Simulation summary

According to r2SCAN+U, CaLa2MnO6 (R-3) has a spacing between the uppermost valence band and the next one of like spin of 0.00 eV.
At the HSE06 level, Li2Tl2STe3 (C2) shows a computed E_g^dir of 1.346 eV.
At the PBEsol level, Sn7Ge7Si2 (P3m1) (-3% biaxial strain in the (10-10) plane) shows a strain energy E_s of 19.40 meV per atom and a mean in-plane stress σ_∥ (positive = tensile) of -3.654 GPa.
At the optB86b-vdW level, Ti4MoWC4 (Pm) ((001)-plane biaxial strain: +1.5%) shows a density of electronic states g(E) within roughly 0.2 eV on either side of the Fermi level of 0.425 states/eV per atom.
According to r2SCAN+U, a (1 0 0)-oriented surface of double perovskite Ba2NiWO6 (O termination above 2 Ba, from the bulk band edges) has a surface EA of 0.6 eV.
In experiments on NaFeO2 (Pna21), the volume is 13.60 Å³/atom (diffraction). At the r2SCAN+U level, alpha-NaFeO2 (R-3m) shows a mean atomic volume of 11 Å³/atom.
In the lab, InN (phase not stated) shows a band gap of 0.7 eV (298 K, low doping, approximate). At the evGW@r2SCAN level, InN (P42/mnm) shows a computed bandgap of 0.2 eV.
At the r2SCAN+rVV10 level, C3H7NO2S (P21/c) shows a N 2p orbital occupancy per atom of 3.9, an occupied N 2p band center relative to the valence band maximum of -6.78 eV, a S 3p orbital occupancy per atom of 4.3 and an occupied S 3p band center relative to the valence band maximum of -2.16 eV.
According to r²SCAN, CaSc2HfS6 (R3) (remark: signs depend on the cell's orientation) has an electronic contribution to the Pockels coefficient r11 of -0.89 pm/V, an electronic contribution to the Pockels coefficient r51 of -0.71 pm/V, an electronic contribution to the Pockels coefficient r13 of -0.72 pm/V, an electronic contribution to the Pockels coefficient r22 of -0.18 pm/V, an electronic contribution to the Pockels coefficient r41 of 0.00 pm/V and an electronic contribution to the Pockels coefficient r33 of -0.13 pm/V.
At the r2SCAN+rVV10 with HSE06 band edges level, the P212121 silver metagermanate (011)/P42/mnm tin dioxide (100) heterojunction shows a barrier height for holes going from Ag2GeO3 to SnO2 of 1.53 eV and a barrier height for electrons going from SnO2 to Ag2GeO3 of -0.09 eV.
At the r²SCAN level, TiW3 (P4/mmm) shows an rms displacement of Ti along c at 298 K of 0.063 Å, an rms vibrational amplitude of titanium in a direction perpendicular to c at 298 K of 0.061 Å, an rms displacement of W along c at 298 K of 0.055 Å and an rms vibrational amplitude of tungsten in a direction perpendicular to c at 298 K of 0.055 Å.
According to r²SCAN, a neutral Fe-on-Ni antisite in FeCoNi2 (P4/mmm) (32-atom cell, from the pure elements) has an energy of formation of 0.4 eV.
At the r2SCAN and HSE06 level, Eu7Cl2F12 (P-6) shows a static dielectric constant ε_0 of 10.
According to r²SCAN, Zr6ON2 (Pnnm) has a formation energy of -1.5 eV/atom.
According to r2SCAN+U+rVV10 shifted to the HSE06 gap, NaLiCoBr4 (I-4) has an energy at which direct absorption first reaches 1 per micrometre of 4.40 eV, a computed offset of the absorption onset above the band gap of 0.31 eV, an energy at which direct absorption first reaches 10 per micrometre of 4.46 eV, an α_direct at λ = 589 nm of 0.00 per μm and an ideal solar cell efficiency η (thickness L = 0.5 μm, direct absorption) of 0.0 %.
At the r²SCAN level, Ba4Pt3Ge (Pmm2) shows a ρλ figure of merit along the worst transport axis of 115 ×10⁻¹⁶ Ω m².
At the HSE06 level, a-Si0.65Y0.25La0.1O0.99N0.557 (remark: a learned potential made the glass) shows a computed bandgap with tail states of 4.541 eV.
According to r2SCAN+rVV10, C12H17NS (P21) has an average atomic basin volume of carbon from Bader analysis of 9.6 Å3, an average atomic basin volume of hydrogen from Bader analysis of 6.7 Å3, an average atomic basin volume of nitrogen from Bader analysis of 13.2 Å3 and an average atomic basin volume of sulfur from Bader analysis of 25.5 Å3.
At the r2SCAN+U level, KFeTi2O6 (C2/c) shows a formation energy relative to the convex hull of 75 meV per atom and a density of 3.10 g/cm³.
At the r2SCAN+U+rVV10 level, CrTa2F12 (P-1) shows a second-order elastic constant C45 of -0.7 GPa, a second-order elastic constant C46 of 1.2 GPa and a second-order elastic constant C56 of -4.3 GPa.
According to r2SCAN+rVV10, SrAs2 (Pnma) has a percentage of solar radiation absorbed by an opaque slab of 66 %, a T_lum (film thickness 10 nm) of 42 %, a hyperbolic spectral bandwidth Δ(ħω) of 0.00 eV and a ⟨ε_2^inter⟩ (800–2500 nm) of 6.9.
At the r2SCAN+SOC level, V4Mo (R-3m) (at 12 GPa) shows a mean atomic volume of 13 Å³/atom.
At the r2SCAN+rVV10 shifted to the HSE06 gap level, Cs6BaBr8 (R-3) shows an energy at which direct absorption first reaches 1 per micrometre of 5.44 eV, a computed offset of the absorption onset above the band gap of 0.07 eV, an energy at which direct absorption first reaches 10 per micrometre of 6.09 eV, an α_direct at λ = 589 nm of 0.00 per μm and an ideal solar cell efficiency η (thickness L = 0.5 μm, direct absorption) of 0.0 %.
At the PET-OMat-S (machine-learned potential) level, SnGeAs2 (I-42d) (remark: doubtful: it relaxed to a cell whose proportions differ from the given one's by over 8%) shows a mean atomic volume of 26 Å³/atom.